Simulation summary

r2SCAN gives Ru2AlSb (Fm-3m) a theoretical band-gap energy of 0.0 eV.
HSE06 predicts that LaIrZnGe2 (I-4m2) has a theoretical band-gap energy of 0.0 eV.
HSE06 gives In7Ga16ReN24 (Pm) a theoretical band-gap energy of 0.0 eV.
HISS gives Sr4V2O4(Se2O5)(SeO3)4 (Fdd2) (at the r2SCAN geometry) a theoretical band-gap energy of 4.8 eV. Experimentally, Sr4V2O4(Se2O5)(SeO3)4 (Fdd2) has a band gap of 2.66 eV (powder, UV-vis diffuse reflectance).
HSE06 gives α-caesium pentaborate a theoretical band-gap energy of 7.8 eV.
optB88-vdW predicts that Rb2Sc2Bi2S (I4/mmm) has a theoretical band-gap energy of 0.0 eV.
PBEsol+DMFT gives Ir4Co6AgRh (Fmm2) a theoretical band-gap energy of 0.0 eV.
HSE06 gives Zr(HPO4)F2 (C2/m) a theoretical band-gap energy of 6.5 eV.